Computed values

crystal & space group & system & method & remark & result & experimental value \\
\hline
La5Bi3 & P63/mcm & - & r2SCAN+rVV10 & - & volume scaling exponent of the magnetic moment 2.06; bulk modulus B 54.2 GPa & - \\
orthorhombic Fe$_3$Pt$_4$Al(112) slab & Pmmm, #47 & - & DFT (r2SCAN) & - & electron work function 4.76 eV & - \\
monoclinic Zn$_2$P$_2$S$_7$ & C2, #5 & - & DFT (r2SCAN) & - & hole effective mass at 3° from the c* axis 1.3 m₀; hole band mass in a direction inclined at 3° to [100] 2.4 m₀; hole mass along the b-axis 2.8 m₀ & - \\
tetragonal AgMg$_2$AlSe$_4$ & I$\bar{4}$2m, #121 & Ag on the Mg site ($\mathrm{Ag_{Mg}}$) & hybrid DFT (HSE06) & - & transition level ε(0/+) measured from the VBM 0.03 eV; transition level ε(0/+) measured down from the CBM 2.88 eV; transition level ε(-/0) measured from the VBM 0.71 eV; transition level ε(-/0) measured down from the CBM 2.19 eV & - \\
monoclinic BaSr$_2$PbI$_8$ & P2/m, #10 & - & r2SCAN+rVV10 & - & V$_{zz}$ at the Ba nucleus 2.45 ×10²¹ V/m²; quadrupole asymmetry parameter for barium 0.89; magnitude of the Ba quadrupole coupling constant 14.0 MHz; Ba NQR frequency ν$_{NQR}$ (highest line) 7.86 MHz; V$_{zz}$ at the Sr nucleus -1.05 ×10²¹ V/m²; quadrupole asymmetry parameter for strontium 0.83 & - \\
cubic NbNi$_7$ & Fm$\bar{3}$m, #225 & - & DFT (r2SCAN) & doubtful & volume per atom 11.3 Å3/atom & - \\
tetragonal ScZrTi$_2$P$_2$ & I4mm, #107 & - & DFT (r2SCAN) & - & magnetization M 0.00 μ_B/atom & - \\
cubic Mg$_{31}$ZnO$_{32}$ & Pm$\bar{3}$m, #221 & - & DFT (r2SCAN) & - & B/G 1.26; longitudinal acoustic velocity 9.63 km/s; transverse sound velocity 5.98 km/s; average speed of sound 6.59 km/s; Debye temperature 933 K; lower limit of lattice thermal conductivity 2.7 W m-1 K-1 & - \\
orthorhombic Pb$_2$TeSe & Pmmm, #47 & - & rev-vdW-DF2 & - & heat of formation -0.48 eV atom⁻¹ & - \\
orthorhombic Hf$_3$Pd$_3$CuAu$_2$In$_3$ & Imm2, #44 & - & DFT-PBEsol & - & electronic DOS in a window of about ±0.4 eV centered on the Fermi energy 0.411 states/eV per atom; highest Gamma-point phonon wavenumber of the calculated cell 166.8 cm-1; energy of mixing ΔE$_{mix}$ (reference states: HfPdCuIn and HfPdAuIn, both in space group F$\bar{4}$3m) 4.266 meV atom⁻¹ & - \\
trigonal Li$_3$LaAs$_2$ & P$\bar{3}$m1, #164 & - & DFT (r2SCAN) & - & B/G 1.27; longitudinal acoustic velocity 4.98 km/s; transverse sound velocity 3.08 km/s; average speed of sound 3.40 km/s; Debye temperature 377 K; lower limit of lattice thermal conductivity 0.86 W m-1 K-1 & - \\
cubic lutetium pyrogermanate & - & - & DFT (r2SCAN) & - & heat of formation -2.84 eV atom⁻¹ & - \\
rhombohedral As$_2$S$_2$Se & R$\bar{3}$m, #166 & - & PET-OMat-S+D3(BJ) (machine-learned potential) & - & Hill-averaged shear modulus G$_H$ 17.72 GPa; E$_{VRH}$ 44.93 GPa; C$_{11}$ 80.69 GPa; C$_{12}$ 33.11 GPa; C$_{13}$ 17.89 GPa; C$_{33}$ 31.12 GPa & - \\
cubic antimony trioxide (Sb$_2$O$_3$) & Fd$\bar{3}$m, #227 & (111)-oriented surface & the study of adsorption in HSE06 (starting from r2SCAN's structures) & at this coverage & E$_{ad}$ of H using HSE06 1.54 eV & - \\
AtI & Cmcm & - & r2SCAN shifted to the HSE06 gap with spin–orbit coupling & - & computed excess of the optical onset over the energy gap 0.58 eV; direct absorption onset at α = 10 μm⁻¹ 2.05 eV; linear absorption coefficient (direct transitions, 589 nm) 20 per μm; theoretical maximum power conversion efficiency of a 0.5 μm thick solar cell from direct absorption 15.3 % & - \\
trigonal Ba$_3$PbHf$_2$O$_9$ & P$\bar{3}$m1, #164 & - & r2SCAN shifted to the HSE06 gap & - & long-wavelength limit of the optical refractive index n$_∞$ 2.05; high-frequency dielectric constant 4.18; RI at 589 nm 2.09; long-wavelength birefringence 0.001; birefringence at 589 nm 0.002; Abbe's number 33 & - \\
monoclinic germanium monosulfide (GeS) & P2$_1$/m, #11 & Ge on the S site ($\mathrm{Ge_{S}}$), under the most favorable growth conditions for the defect & r2SCAN+rVV10 with HSE06 band edges & further charges may be stable; The perfect crystal gains by a distortion that a defect or a carrier set off in another calculation, so it is probably unstable at 0 K, and these numbers are for the undistorted form & E$_{form}$ at the VBM (q = 0) 1.37 eV; E$_{form}$ at the VBM (q = -1) 1.53 eV; E$_{form}$ at the VBM (q = -2) 1.78 eV & - \\
tetragonal Ag$_2$MgAlSe$_4$ & I$\bar{4}$, #82 & - & r2SCAN+rVV10 & - & Re ε$_r$ at 633 nm wavelength 3.7; Im(ε) at 633 nm 1.3 & - \\
orthorhombic K$_2$AgNbS$_4$ & Fddd, #70 & - & r2SCAN+rVV10 & - & volume per atom 26.9 Å3/atom & volume 27.62 Å³/atom (diffraction) \\
tetragonal Ca$_2$PdGa$_7$ & P$\bar{4}$m2, #115 & - & r2SCAN+DMFT at 600 K with a fixed double counting & - & minimum of the magnetic-ion character at the VBM and at the CBM (DMFT, 0 if gapless or if the gap is set by a wide band) 0.00 % & - \\
Hf4Ni2Ga5 & P2/m & - & DFT (r2SCAN) & - & volume per atom 16.8 Å3/atom & - \\
SrCaFe(PO4)2 & P-1 & - & r2SCAN+U & - & volume per atom 12.7 Å3/atom & - \\
TlAcI4 & C2/m & - & r2SCAN+rVV10 & - & in-plane m$_e$* 0.79 m₀; electron density-of-states effective mass 1.5 m₀; N$_c$ at 300 K 4.6e+19 per cm³; energy difference between the first and second conduction bands 1.12 eV; effective mass (holes) 1.5 m₀; in-plane hole mass 1.3 m₀ & - \\
tetragonal HfTiPd & I4mm, #107 & - & DFT (r2SCAN) & - & imaginary part of the interband dielectric function at 3 eV 13; imaginary part of the interband dielectric function at 5 eV 10 & - \\
Nb3Ru4Cu & I4/mmm & - & DFT (r2SCAN) & - & volume per atom 15.0 Å3/atom & - \\
rhombohedral MgZr$_3$Rh$_4$ & R$\bar{3}$m, #166 & - & DFT (r2SCAN) & - & volume-normalized absorption cross section of a small nanosphere in water (400–700 nm) 13 μm²/μm³; volume-normalized absorption cross section of a small nanosphere in water (700–1350 nm) 8.2 μm²/μm³ & - \\
monoclinic AcAgCl$_4$ & C2/m, #12 & - & r2SCAN+rVV10 & - & effective electron mass along c* 0.44 m₀; electron m* (∥ b) 0.51 m₀; electron effective mass m$_e$* along the a direction 0.64 m₀ & - \\
orthorhombic Ba$_4$TeS$_3$ & Cmmm, #65 & 600 K & r2SCAN+rVV10 & - & third- to second-order force ratio F$_3$/F$_2$ in percent at classical thermal displacements 27; Γ$_{4ph}$ as a percentage of Γ$_{total}$ for heat-carrying phonons 15; percentage contribution of tunneling to thermal conductivity 11 & - \\
ilmenite cadmium metastannate & - & uniaxial strain ∥ [1$\bar{1}$00]: +2.4% & DFT (r2SCAN) & doubtful & hole effective mass (harmonic mean over directions) 3.203 m₀ & - \\
amorphous 93SiO$_2$-7Al$_2$O$_3$ (mol%) & - & - & r2SCAN+rVV10 & a learned potential made the glass & material density 2.290 g cm⁻³; elastic modulus 73.540 GPa; mean coordination of the cations 4.020; mean bond length ⟨d⟩ 1.635 Å; formation energy relative to the pure elements -2.977 eV atom⁻¹ & - \\
monoclinic HfTe$_2$S$_6$ & C2/m, #12 & - & hybrid DFT (HSE06) & - & computed band gap E$_g$ 1.42 eV & - \\
orthorhombic Sc$_4$PtAu$_3$ & Pmm2, #25 & - & DFT (r2SCAN) & - & volume-normalized absorption cross section of a small nanosphere in water (400–700 nm) 23 μm²/μm³; volume-normalized absorption cross section of a small nanosphere in water (700–1350 nm) 5.5 μm²/μm³ & - \\